{"compound": "HgCo2O4", "space_group": "Fd-3m", "system": "NSP calculation", "method": "DFT-r2SCAN", "atomic volume [Å^3/atom]": 10.6}
{"compound": "CsY2CuS4", "space_group": "Cmcm", "method": "PET-MAD-S 1.6 (machine-learned potential)", "atomic volume [Å^3/atom]": 24.3}
{"compound": "BaSrI3", "space_group": "Cmc21", "method": "r2SCAN+rVV10", "atomic volume [Å^3/atom]": 42.5}
{"compound": "Fe5Pt2Ni3", "space_group": "P2/m", "system": "at 12 GPa", "method": "DFT-PBEsol", "atomic volume [Å^3/atom]": 11.3}
{"compound": "CdI2 (cadmium iodide)", "space_group": "P42/nmc", "observed": "CdI2 (P3m1): volume 35.47 Å³/atom (diffraction)", "method": "r2SCAN+rVV10", "atomic volume [Å^3/atom]": 40.6}
{"compound": "Y2MgSn2", "space_group": "P4/mbm", "method": "DFT-r2SCAN", "atomic volume [Å^3/atom]": 26.4}
{"compound": "HfNbC2", "space_group": "P4/mmm", "method": "PET-OMat-S (machine-learned potential)", "atomic volume [Å^3/atom]": 11.9}
{"compound": "cubic cesium cadmium chloride", "system": "under an applied pressure of 1 GPa", "observed": "CsCdCl3 (Pm-3m) at ambient pressure: volume 28.12 Å³/atom (diffraction)", "method": "DFT-r2SCAN", "atomic volume [Å^3/atom]": 28.4}
{"compound": "Ca2Pt2Cd", "space_group": "Immm", "method": "DFT-r2SCAN", "atomic volume [Å^3/atom]": 22.2}
{"compound": "VNiP", "space_group": "P4/nmm", "method": "DFT-r2SCAN", "atomic volume [Å^3/atom]": 11.6}
{"compound": "AuAg2Sn", "space_group": "P-6m2", "method": "DFT-PBEsol", "atomic volume [Å^3/atom]": 18.8}
{"compound": "TaCo2RhH", "space_group": "P4/mmm", "method": "DFT-r2SCAN", "atomic volume [Å^3/atom]": 10.6}